{"compound": "rhombohedral La2BeTiO6", "space_group": "R-3", "method": "HSE06", "net moment [μB per atom]": 0.00}
{"compound": "tetragonal SrIrSb", "space_group": "I41md", "method": "r²SCAN", "volume [Å³ per atom]": 26.5}
{"compound": "NaCuC2", "space_group": "P4/mmm", "method": "r²SCAN", "energy of formation [eV per atom]": 0.28}
{"compound": "Li2B2S5", "space_group": "Cmcm", "system": "temperature: 300", "method": "Boltzmann equation in PET-MAD, on a structure that the potential relaxed and DFT didn't", "share of the lattice thermal conductivity that is tunnelling between modes at 300 K by the Boltzmann equation in a learned potential [%]": 9, "share of the heat-carrying phonons' scattering that is by four-phonon collisions at 300 K by the Boltzmann equation in a learned potential [%]": 12, "free path beyond which half of the heat is carried at 300 K by the Boltzmann equation in a learned potential [nm]": 17.1}
{"compound": "cubic ZrPtGe", "space_group": "F-43m", "method": "SCAN", "energy of formation [eV per atom]": -1.34}
{"compound": "Hf3Pt4", "space_group": "R-3", "method": "r²SCAN", "density [g/cm³]": 17.57, "cohesive energy [eV/atom]": 7.15, "states at Fermi level [per eV per atom]": 0.48}
{"compound": "monoclinic K2HfS2F2", "space_group": "C2/m", "method": "r²SCAN", "density [g/cm³]": 3.99, "energy above competing phases [meV/atom]": -58, "cohesive energy [eV/atom]": 4.88}
{"compound": "high-k/metal gate stack (TiC, 2.1 nm HfO2, 0.5 nm SiO2 IL) with 3 Zr at the cap plane, 3 atom(s) missing from the O plane, 4 missing from the contact plane and 2 N + 1 O present in the second plane", "method": "r2SCAN", "threshold voltage [V]": 0.105, "log10 of the gate leakage [A/cm²]": -3.18, "effective work function [eV]": 4.30}
{"compound": "D019 Ti3In", "space_group": "P63/mmc", "method": "r2SCAN with the coupling to phonons", "Sommerfeld coefficient γ in r2SCAN [mJ/(mol K²)]": 7.97}
{"compound": "monoclinic Ca3MgSi2O8", "space_group": "C2/c", "method": "DD-r2SCANH", "calculated band gap [eV]": 8.65}
{"compound": "orthorhombic Cs2CuBi", "space_group": "Cmcm", "method": "r2SCAN+rVV10", "density [g/cm³]": 5.48, "cohesive energy [eV/atom]": 2.38}
{"compound": "monoclinic BaB2C5", "space_group": "C2", "method": "r2SCAN, Reuss's bound at 300 K", "Reuss bulk modulus at 300 K by r2SCAN [GPa]": 99.8}
{"compound": "Rb2SrBeI6", "space_group": "Cmc21", "method": "r²SCAN", "volume [Å³ per atom]": 45.8}
{"compound": "tetragonal Li2CaPH", "space_group": "P4/mmm", "method": "r²SCAN", "energy of formation [eV per atom]": -0.78}
{"compound": "tetragonal CdZnSe2", "space_group": "P-4m2", "method": "WC", "hole mass (harmonic mean over directions) [m_e]": 0.160}
{"compound": "rhombohedral Cs3BiSb6", "space_group": "R3c", "method": "r2SCAN+rVV10", "volume [Å³ per atom]": 46.1}
{"compound": "cubic HfNiGe", "space_group": "F-43m", "method": "PBEsol", "mean electron mass [electron masses]": 0.60}
{"compound": "half-Heusler TiPtGe", "method": "PET-OMAD-S (machine-learned potential)", "bulk modulus [GPa]": 155}
{"compound": "tetragonal CaNi2P2", "space_group": "I4/mmm", "method": "phonons alone in PBEsol, at 300 K", "mean free path of electrons at 300 K [nm]": 10.9}
{"compound": "CuAl2AsSe2", "space_group": "I-4m2", "method": "HSE06", "calculated least direct gap [eV]": 1.83}
{"compound": "L12 MnNi3", "space_group": "Pm-3m", "method": "LDA", "density of states within about 0.2 eV of the Fermi level [states/eV per atom]": 1.303, "mean Fermi velocity [10⁵ m/s]": 2.110, "spin polarisation near the Fermi level [%]": 22.59, "largest spin moment on one atom [μB]": 2.773, "experimental value": "ordered moment = 3.15 μB (for Mn, atomically ordered alloy, approximate value)"}
{"compound": "rhombohedral NaTlO2", "space_group": "R-3m", "system": "P = 1.5 GPa", "method": "PBEsol", "lattice constant a [Å]": 3.354, "lattice constant c [Å]": 16.33, "density [g/cm³]": 8.124, "mean distance to the nearest neighbour [Å]": 2.334, "shortest distance from O to its first shell of neighbours [Å]": 2.299, "longest distance from O to its first shell of neighbours [Å]": 2.438, "experimental value": "NaTlO2 (CsCl2I type, R-3m) at ambient pressure: a = 3.351, c = 16.52 Å"}
{"compound": "rhombohedral Ni2ScSbO6", "space_group": "R3", "method": "derived from a Pourbaix diagram (r2SCAN+U, with tabulated energies of ions and oxides)", "largest driving force per Ni atom to decompose in water at pH 14 from 0.6 to 1.5 V [eV]": 0.50}
{"compound": "rhombohedral InAlN2", "space_group": "R3m", "system": "(0001) biaxial strain, ε = +1.6%", "method": "PET-OMAD-S (machine-learned potential)", "energy relative to the unstrained cell [meV/atom]": 6.416, "mean in-plane stress, positive in tension [GPa]": 4.834}